Computed values

CuBTeSe [Cc] was studied in HSE06, where its calculated band-gap energy equals 2.0 eV.
Within PBEsol, Hf3VC2Si2 [P3m1] is found to have a calculated band-gap energy of 0.0 eV.
Within r2SCAN, La6Mg23Se [Fm-3m] is found to have a calculated band-gap energy of 0.0 eV.
Fe3(SO4)2(OH)5·2H2O [P1] was studied in HSE06, where its calculated band-gap energy equals 3.7 eV.
Within HSE06, TlPuVCl6 [P-31c] is found to have a calculated band-gap energy of 2.8 eV.
ScTiZr6 [P-6m2] was studied in PBEsol, where its calculated band-gap energy equals 0.0 eV.
Within HSE06, InGa3SbAs3 [Amm2] (under an applied pressure of 0.5 GPa) is found to have a calculated band-gap energy of 0.7 eV.
Pb2HgO2BrCl [Cm] was studied in HSE06, where its calculated band-gap energy equals 3.2 eV.
Within DD-PBE0, GaO [Immm] (+4.5% biaxial strain in the (001) plane) is found to have a calculated band-gap energy of 2.6 eV.
Within HSE06, Mn3(P2O7)2 [P-1] is found to have a calculated band-gap energy of 0.5 eV.
Na5AuAs2 [R-3m] was studied in HSE06, where its calculated band-gap energy equals 0.9 eV.
V2O3 [C2/c] was studied in GW (G0W0@HSE06), where its calculated band-gap energy equals 2.2 eV. Experimentally, it has a band gap of 0.6 eV (at an unstated temperature).